{"compound": "rhombohedral InAl2GaO6", "space_group": "R3", "system": "+3% (0001) biaxial strain", "method": "PBE", "ε(0)": 16.1}
{"compound": "orthorhombic K5NaO2Cl2", "space_group": "Amm2", "method": "r2SCAN+rVV10", "ε(0)": 10.8}
{"compound": "rhombohedral RbLuTe2", "space_group": "R-3m", "method": "PBEsol", "ε(0)": 13.2}
{"compound": "monoclinic Y2ZrO5", "space_group": "P21/c", "method": "r2SCAN", "ε(0)": 28.7}
{"compound": "KOCN", "space_group": "R3m", "method": "r2SCAN", "ε(0)": 3.8}
{"compound": "α-GaPO4", "space_group": "P3121", "method": "PBEsol", "ε(0)": 5.9, "expt.": "static permittivity = 6.1 (α, single crystal, along a, 298 K)"}
{"compound": "thortveitite-type indium disilicate", "method": "PBEsol", "ε(0)": 9.4}
{"compound": "β-diantimony tetroxide", "space_group": "C2/c", "method": "HSE06", "ε(0)": 19.5, "expt.": "SbO2 (cervantite, Pna21): static permittivity = 10.1 (at 1.75-2 MHz)"}
{"compound": "KTaB2O6", "space_group": "Pna21", "method": "r2SCAN+rVV10", "ε(0)": 12.4}
{"compound": "wurtzite indium(III) phosphide", "space_group": "P63mc", "system": "+2% axial strain in the [0001] direction", "method": "r2SCAN", "remark": "doubtful", "ε(0)": 12.5, "expt.": "unstrained InP (F-43m): static permittivity = 12.4 (300 K)"}
{"compound": "BaSe", "space_group": "Fm-3m", "system": "on the lattice of BaS", "method": "LDA", "ε(0)": 12.3, "expt.": "unstrained BaSe (Fm-3m): static permittivity = 10.7"}
{"compound": "tetragonal Pb2SnTiO6", "space_group": "P4mm", "method": "PBE", "ε(0)": 57.9, "expt.": "Pb2SnTiO6 (alloy, P4mm): static permittivity = 941 (298 K, capacitance bridge)"}
{"compound": "15R-silicon carbide", "system": "+2.4% (0001) biaxial strain", "method": "PBEsol", "ε(0)": 10.8, "expt.": "unstrained SiC (15R, R3m): static permittivity = 9.7 (in the basal plane)"}
{"compound": "cubic Sr2Si", "space_group": "Fm-3m", "method": "r2SCAN", "ε(0)": 16.1}
{"compound": "tetragonal Tl2HgGeTe4", "space_group": "I-42m", "method": "r2SCAN+rVV10", "ε(0)": 30.0}
{"compound": "LiMgVO4", "space_group": "Cmcm", "method": "r2SCAN", "ε(0)": 13.6, "expt.": "static permittivity = 9.1 (microwave dielectric measurement)"}
{"compound": "tetragonal Na2SrTa2O7", "space_group": "I4/mmm", "method": "r2SCAN", "ε(0)": 110.2}
{"compound": "smithsonite (ZnCO3)", "space_group": "R-3c", "system": "+1.6% biaxial strain in the (0001) plane", "method": "r2SCAN", "ε(0)": 10.4, "expt.": "unstrained ZnCO3 (smithsonite, R-3c): static permittivity = 9.5"}
{"compound": "orthorhombic LaBi3S6", "space_group": "Pmn21", "method": "r2SCAN+rVV10", "ε(0)": 84.8}
{"compound": "hexagonal gallium(III) nitride", "system": "+0.75% (0001) biaxial strain", "method": "r2SCAN+D3(BJ)-ATM", "ε(0)": 10.0, "expt.": "unstrained GaN (wurtzite, P63mc): static permittivity = 10 (average)"}
{"compound": "hexagonal WMoS2Se2", "space_group": "P-6m2", "system": "+0.5% (0001) biaxial strain", "method": "PBE+D3(BJ)", "remark": "doubtful", "ε(0)": 13.3}
{"compound": "monoclinic LiBiS2", "space_group": "C2/m", "method": "r2SCAN+rVV10", "ε(0)": 167.2}
{"compound": "ScOAt", "space_group": "Pmmn", "method": "r2SCAN+D4", "ε(0)": 10.2}
{"compound": "CdHfF6", "space_group": "R-3", "method": "r2SCAN", "ε(0)": 6.0}